First-principles data

PBE0@PBE gives boron nitride (space group P6̄m2, no. 187) (+1.5% isotropic strain within the (0001) plane) a calculated E_g^dir of 6.400 eV. Experimentally, BN (hexagonal (h-BN), P63/mmc) has a smallest direct gap of 6.4 eV (film, 300 K, photocurrent spectroscopy).

DFT-PBEsol predicts that Y₂RuIn (space group P4/mmm, no. 123) has a resistivity ρ at 300 K of 20.8 micro-ohm cm.

DFT-r2SCAN gives LiMnH₃ (space group R3c, no. 161) an enthalpy of formation of -0.17 eV/atom.

r2SCAN+rVV10 predicts that Rb4InP2I (space group R-3m) has an atomic volume of 40.9 Å³ per atom.

DFT-r2SCAN gives ScRu (space group Pm3̄m, no. 221) (lattice parameters set to TiRu values) an electron-phonon mass enhancement parameter λ of 0.320 and an electronic mean free path at T = 300 K of 15.39 nm.

PBE+D3(BJ) predicts that InVSe4 (space group Pmn21) (+0.8% biaxial strain in the (001) plane) has a strain energy per atom of 0.776 meV/atom and an average in-plane stress (tensile positive) of 0.795 GPa.

DFT-PBE predicts that Y₈Ge₃I₈ (space group R3̄m, no. 166) has an enthalpy of formation of -1.18 eV/atom.

DFT-PBEsol predicts that TiNbCo6 (space group P-6m2) has a bulk modulus of 250 GPa.